Simulation summary

With HSE06+D3(BJ), we obtain for ZnGa2SnO6 in P-3m1, No. 164 a calculated E_g (direct) of 1.263 eV.

With HISS, we obtain for CaTl2I4 in C2/m, No. 12 a calculated E_g (direct) of 3.761 eV.

Calculations on the (010) AuBiO2 surface in P21/m, No. 11 (10.9 Å slab) with r2SCAN+D3(BJ) yield a calculated E_g (direct) of 1.963 eV.

Calculations on CsSrF3 in R3c, No. 161 (at the lattice parameters of CsBaF3) with DFT (PBEsol) yield a calculated E_g (direct) of 5.749 eV.

With r2SCAN0, we obtain for Zr2Te3SeCl4 in Cm, No. 8 (shear strain of +3% between the [100] and [010] directions) a calculated E_g (direct) of 2.419 eV, a strain energy of 2.187 meV atom⁻¹ and a tangential stress of 0.772 GPa.

Calculations on Mg2CdI6 in C2/m, No. 12 (pressure: 2 GPa) with rMS-RPBEl yield a calculated E_g (direct) of 2.785 eV.

Calculations on Cd3ZnS4 in I-42m, No. 121 with hybrid DFT (HSE06) yield a calculated E_g (direct) of 2.304 eV.

With LAK, we obtain for GaAl2N2P in Cm (+1.2% biaxial strain in the (100) plane) a calculated E_g (direct) of 1.073 eV.

With DD-r2SCANH, we obtain for LiZn2AlO4 in I-42m, No. 121 a calculated E_g (direct) of 5.931 eV.

With GLLB-SC, we obtain for a 2D sheet of ZrSnS4 in C2/c, No. 15 (number of layers: 1) a calculated E_g (direct) of 2.353 eV.

With DFT-LDA, we obtain for Sr3AsClBr2 in P4/mmm, No. 123 (+1% (001) biaxial strain) a calculated E_g (direct) of 1.432 eV.

With DFT (PBEsol), we obtain for Ba2MgSb2 in Cmc21, No. 36 a calculated E_g (direct) of 0.936 eV.

Calculations on K2MgTe2 in Ibam, No. 72 with DFT (PBEsol) yield a calculated E_g (direct) of 2.486 eV.

Calculations on tetragonal PtS ((100)-plane biaxial strain: -4.5%, cell clamped out of plane) with MS-PBEl yield a calculated E_g (direct) of 0.695 eV. When PtS (tetragonal, B17, P42/mmc) is measured, the band gap is 0.64 eV (polycrystal, thermal gap, p-type).

Calculations on SbGaF6 in R-3, No. 148 with B1WC yield a calculated E_g (direct) of 5.403 eV.

Calculations on BeCdZn2TeSe3 in Pm, No. 6 with hybrid DFT (HSE06) yield a calculated E_g (direct) of 1.390 eV.

With HSE12, we obtain for In4Al3Sb4As3 in Imm2, No. 44 (at the lattice parameters of Ga4Al3Sb4As3) a calculated E_g (direct) of 1.550 eV.

Calculations on ScIn2AlN4 in Cmmm (at 6 GPa) with RS-DDH yield a calculated E_g (direct) of 2.219 eV.

With optB88-vdW, we obtain for InGaZnO4 in R3m, No. 160 ((10-10)-plane biaxial strain: +1%, cell clamped out of plane) a calculated E_g (direct) of 1.202 eV. Experimentally, unstrained InGaZnO4 (R-3m) has a band gap of 3.27 eV (powder, optical gap).

Calculations on C3H5N3O4 in Cc (at 3 GPa) with DD-r2SCANH yield a calculated E_g (direct) of 6.805 eV.

With r2SCANh, we obtain for MgLuNO in P4/mmm, No. 123 (at the lattice parameters of MgScNO) a calculated E_g (direct) of 1.485 eV.

Calculations on Cd2Mg2STe3 in Pmm2 with TASK yield a calculated E_g (direct) of 2.700 eV.

With HISS, we obtain for BeCd3S2Se2 in R3m, No. 160 a calculated E_g (direct) of 1.300 eV.

With hybrid DFT (HSE06), we obtain for Ga2SiS in I-42d, No. 122 a calculated E_g (direct) of 2.184 eV, a Voigt–Reuss–Hill shear modulus of 40.21 GPa, a Hill-averaged Young's modulus of 100.7 GPa, an elastic stiffness coefficient c11 of 103.0 GPa, an elastic stiffness coefficient c12 of 53.39 GPa and an elastic stiffness coefficient c13 of 47.13 GPa.